| compound | space group | experiment | method | volume per atom [A^3/atom] |
|---|---|---|---|---|
| rock-salt NaF | Fm-3m, cubic | volume = 12.44 Å³/atom (303 K, diffraction) | revPBE+D3 | 12.6 |